1. AgPS in Pnma: r2SCAN shifted to the HSE06 gap index of refraction for a-polarized light (589 nm) 3.43, b-axis refractive index at 589 nm 2.78, index of refraction along c at a wavelength of 589 nm 3.22
2. barium scandium bismuth oxide Ba2ScBiO6 in R-3: mBEEF me* 0.55 m_e
3. a-Sn20.5Hf8.2Ga5.5O65.8: r2SCAN+rVV10 (remark: a learned potential made the glass) density 7.117 g cm⁻³, Young's modulus of elasticity 136.092 GPa, mean cation coordination number 5.870, avg. bond length 2.063 angstrom, E_form -2.248 eV/atom
4. TaNb2Tc3 in P4/mmm: DFT-r2SCAN Nb–Tc nearest-neighbor distance 2.75 angstrom, Ta–Tc nearest-neighbor distance 2.75 angstrom
5. cesium sulfide (001) [Pnma] on top of Sr3Ti2O7(001) [I4/mmm]: r2SCAN+rVV10 work of separation W_sep 0.339 J m-2, shortest distance across the interface 3.23 angstrom, interface dipole (ID) -0.389 eV
6. C13H15NO2 in P-1: r2SCAN+rVV10 density of states effective mass for electrons 8.4 m_e, conduction-band effective DOS at 300 K 6.1e+20 cm⁻³, energy difference between the first and second conduction bands 0.11 eV, hole effective mass 21 m_e, hole density-of-states effective mass 15 m_e, 300 K effective density of valence-band states NV 1.4e+21 cm⁻³
7. barium gold germanide BaAuGe3 in I4mm: DFT-r2SCAN ⟨v_F²⟩^(1/2) 0.94 ×10⁶ m/s, ω_log 13 meV, root-mean-square phonon energy ħω_2 weighted by electron–phonon coupling 15 meV, λ⟨ω²⟩ 96 meV², phonon energy at which the cumulative electron-phonon coupling λ(ω) reaches half its total 14 meV, phonon cutoff energy 26 meV
8. Cs-K-Au-Bi compound Cs3KAu2Bi2 in Pm: DFT-PBEsol maximum phonon frequency at Γ (simulation cell) 150.5 cm^-1, enthalpy of mixing ΔH_mix from the Cmcm end members Cs2AuBi and K2AuBi 5.930 meV atom⁻¹
9. defect chalcopyrite HgGa2Te4 in I-4: DFT-r2SCAN E_f -0.37 eV/atom
10. V-Cr-Pt compound VCrPt6 in P4/mmm, point defect Al_{Pt} (next to 8 Pt and 4 V), 1 out of 24: PBEsol+DMFT highest long-lived on-site d-electron moment in the paramagnetic (PM) phase 3.842 μB, largest equal-time local magnetic moment of any d shell 4.012 μB
11. zirconium oxide ZrO2 in P42/nmc, point defect W_{Zr}: r2SCAN with HSE06 band edges (remark: further charges may be stable) number of unpaired electrons in the +2 charge state 0.00, number of unpaired electrons in the +1 charge state 1, number of unpaired electrons in the 0 charge state 2, number of unpaired electrons in the -4 charge state 0.00
12. HfWSi2C4 in Cm: OFR2 density of electronic states g(E) within roughly 0.4 eV on either side of the Fermi level 0.350 states/eV per atom
13. thallium calcium cadmium chloride Tl2CaCdCl6 in P4mm: r2SCAN+rVV10 energy offset between the first and second valence bands 0.00 eV
14. Sr2TeBrCl in P3m1: RPA@r2SCAN enthalpy of mixing ΔH_mix from the P-3m1 end members Sr2TeBr2 and Sr2TeCl2 6.297 meV atom⁻¹
15. B33 HfPt: MACE-MPA-0 (a learned potential that was trained on PBE), at its own relaxed structure and not DFT's mean atomic volume 18.9 Å^3/atom; vs experiment: HfPt (Pm-3m): volume 16.85 Å³/atom (diffraction)
16. strontium silver arsenide Sr2AgAs2 in C2/m: r2SCAN+rVV10 g(EF) 0.015 per eV per atom
17. Cu2ZnSiS3Te in Cm: DFT-PBEsol lowest q = 0 optical phonon frequency ν_opt (minus sign if imaginary) 69.61 cm^-1
18. gold zirconium telluride AuZrTe2 in Amm2: r2SCAN+rVV10 maximum ρλ over the transport axes 124 ×10⁻¹⁶ Ω m²
19. amorphous tungsten-silicon-nitrogen (56 at.% W, 5 at.% Si and 39 at.% N): DFT-r2SCAN (remark: a learned potential made the glass; this method failed its lab check) κ_total(600 K) 5.91 W/(m K)
20. beryllium zinc phosphide Be3Zn3P4 in P-43m: DFT-r2SCAN total magnetic moment per atom 0.00 μB per atom
21. lanthanum vanadium oxide LaV3O9 in P21/m, point defect Va_{O}^×, 4f site (0.28, 0.11, 0.78), under O-rich conditions: DFT-r2SCAN formation energy before geometry optimization 4.23 eV, total moment difference (final − initial) 0.0 μB
22. BaAgAsS3(001) surface in C2/m, outermost layer Ba, subsurface AsS2, from the bulk band edges: DFT-HSE06 surface electron affinity 2.81 eV
23. magnesium rhodium iridium boride MgRhIr2B in P4/mmm: DFT-r2SCAN density of states at the Fermi level with spin-orbit coupling 0.40 per eV per atom, SOC-corrected cohesive energy 5.52 eV/atom
24. cobalt nitride Co3N in P6322, at a temperature of 300 K: DFT-r2SCAN (remark: metallic, and in good metals electrons carry most of the heat; the lattice part leaves out scattering by electrons, so may be too high) lattice thermal conductivity 10 W/(m K), isotopically pure lattice thermal conductivity 10 W/(m K), lattice contribution to the thermal conductivity with 100 nm grains 7.7 W/(m K), phonon thermal diffusivity Dph 2.8 mm²/s, isochoric heat capacity per unit volume 3.59 MJ/(m³ K), anharmonic phonon line width in % of frequency (heat-capacity-weighted average) 0.61
25. Mn-Ru compound Mn3Ru in Pm-3m: MN12-SX (remark: doubtful: a missing or small moment may come from starting with too little spin, or none) density of electronic states g(E) within roughly 0.2 eV on either side of the Fermi level 0.604 states/eV per atom
26. Cr2(NH3)6(NH2)3I3 in P63/mmc: r2SCAN+rVV10 density of states effective mass for electrons 2.2 m_e, conduction-band effective DOS at 300 K 7.9e+19 cm⁻³, gap to the next-higher conduction band in the same spin channel 0.00 eV, hole effective mass 42 m_e, hole density-of-states effective mass 14 m_e, 300 K effective density of valence-band states NV 1.3e+21 cm⁻³
27. vanadium nickel germanide VNiGe in Pnma: DFT-r2SCAN mean atomic volume 13.2 Å^3/atom
28. lead neptunium sulfide Pb2NpS4 in Pbam: r2SCAN+rVV10 avg. Bader vol. (Pb) 25.1 Å^3, avg. Bader vol. (Np) 19.3 Å^3, avg. Bader vol. (S) 28.8 Å^3
29. a-Al35.7Mg5.3O58.9: r2SCAN+rVV10 (remark: a learned potential made the glass) cv (harmonic, 100 K) 0.228 kJ/(kg K), cv (harmonic, 150 K) 0.406 kJ/(kg K), cv (harmonic, 200 K) 0.564 kJ/(kg K), cv (harmonic, 250 K) 0.694 kJ/(kg K), cv (harmonic, 300 K) 0.796 kJ/(kg K), cv (harmonic, 400 K) 0.937 kJ/(kg K)
30. zinc indium aluminum oxide Zn2InAl3O8 in R-3m, point defect Zn_{Al}^×, 28-atom supercell: DFT-r2SCAN computed largest gap near EF 2.944 eV, computed occupied-unoccupied gap 0.000 eV
31. Mg-Au-Al compound MgAu3Al2 in P4/mmm: DFT-r2SCAN computed energy band gap 0.00 eV
32. Nb-Fe-Ni-Ru compound NbFeNiRu in Pmmm: DFT-r2SCAN interband part of Im ε(ω) at a photon energy of 3 eV 24, interband part of Im ε(ω) at a photon energy of 5 eV 9.5